| Crystal | Symmetry | Case | Functional | Remark | Result |
|---|---|---|---|---|---|
| ZnMg2O3 | Cmc2_1 | - | a hybrid's calculation of manganese's light (HSE06 ΔSCF on r²SCAN+U's structure, scaled to measurement) | - | luminescence energy of divalent manganese 2.316 eV |
| CsN2H5 | Pnma | mobile holes (h⁺) | r²SCAN with spin–orbit coupling | The holes are so heavy that they may hop rather than move in bands, which the calculation assumes | Seebeck coefficient α for a doping density of 1e+18/cm³ at 900 K 816 μV K⁻¹; Seebeck coefficient α for a doping density of 1e+19/cm³ at 900 K 618 μV K⁻¹; Seebeck coefficient α for a doping density of 1e+20/cm³ at 900 K 419 μV K⁻¹; Seebeck coefficient α for a doping density of 1e+21/cm³ at 900 K 215 μV K⁻¹ |